## Ra2Ge (Pnma)
r²SCAN results
bulk modulus: 21 GPa

## orthorhombic In$_{2}$PtCa (Cmcm)
r²SCAN results
states at the Fermi level: 0.40 per eV per atom

## Ag3(SeO4)F (P-43m)
r²SCAN results
shear modulus: 5.5 GPa
Young's modulus: 16.1 GPa
Poisson ratio: 0.46
density: 6.08 g/cm³
hydrostatic bulk modulus: 71.4 GPa
universal anisotropy index: 1.0

## tetragonal InAu$_{2}$Y$_{5}$ (I4/mcm)
r²SCAN results
density: 7.34 g/cm³

## monoclinic cobalt diselenide (C2/m), at 6 GPa
r²SCAN results
calculated band gap: 0.0 eV
expt.: CoSe2 (Pa-3) at ambient pressure: band gap 0 eV (a metal, no gap)

## hexagonal InZn$_{5}$Ba$_{5}$ (P-6m2)
r²SCAN results
colour CIELAB (L*): 76
colour CIELAB (a*): 4
colour CIELAB (b*): 10
colour CIELAB (C*): 11

## orthorhombic Ag$_{4}$MgSc (Cmmm)
r²SCAN results
field gradient Vzz (Sc): -0.66 ×10²¹ V/m²
field gradient's asymmetry (Sc): 0.74
quadrupole coupling size (Sc): 3.52 MHz
highest NQR line (Sc): 0.709 MHz
field gradient Vzz (Mg): 0.62 ×10²¹ V/m²
field gradient's asymmetry (Mg): 0.32

## orthorhombic TiGeO$_{4}$ (Cmmm)
r²SCAN results
remark: doubtful: two programs disagree under PBEsol
bulk modulus: 240 GPa